Computed values

[r²SCAN] cubic SrB6 in Pm-3m: rms displacement along one axis at 0 K (Sr) = 0.040 Å, rms displacement along one axis at 0 K (B) = 0.053 Å
[HSE] Ba2Ag2NpS5 in C2/m: calculated band gap = 1.65 eV
[r²SCAN+rVV10 with HSE06 band edges] P63/mmc GaS(0001) on I4/mcm CsN3(112): valence offset (film less substrate) = -0.36 eV, conduction offset (film less substrate) = -3.48 eV
[r²SCAN+rVV10] P63/mmc SrCuAs(0001) on P-3c1 Mg4Nb2O9(0001): work of separation = 1.47 J/m², shortest distance across = 2.44 Å, interface dipole = -0.739 eV
[r²SCAN] Co5GaAl2B2 in P4/mbm: net magnetic moment = 0.00 μB per atom
[r²SCAN] double perovskite RuLa2NaO6: elastic constant (C11) = 189 GPa, elastic constant (C12) = 96.7 GPa, elastic constant (C13) = 74.6 GPa, elastic constant (C22) = 160 GPa, elastic constant (C23) = 75.2 GPa, elastic constant (C33) = 200 GPa
[r²SCAN+rVV10] orthorhombic ZnBaAs2 in Cmcm: interband ε2 (3 eV) = 12, interband ε2 (5 eV) = 9.2
[r²SCAN] RhSi on Si(001), with segregated Cl: interface energy = 1.20 J/m²
[MACE-MPA-0 (machine-learned potential)] B-Ta2O5 in C2/c: volume = 12.4 Å³ per atom [observed: Ta2O5 (Pmmm): volume 12.73 Å³/atom (diffraction)]
[HSE] MgZnTe (25% Mg) in P63mc, disordered solid solution: calculated band gap with spin-orbit coupling = 2.22 eV, calculated gap bowing = 0.62 eV [observed: undoped Mg0.25Zn0.75Te (alloy, F-43m): band gap 2.4 eV (UV-vis-NIR transmittance)]
[r²SCAN+rVV10] Tl3PuS3 in P21/m: mean Bader charge (Tl) = 0.52 e, mean Bader charge (Pu) = 1.80 e, mean Bader charge (S) = -1.12 e
[r²SCAN+rVV10 with HSE06 band edges] Pbcn CaB2O4 (001) grown on P21/c As2Se3 (010): valence offset (film less substrate) = -1.71 eV, conduction offset (film less substrate) = 3.54 eV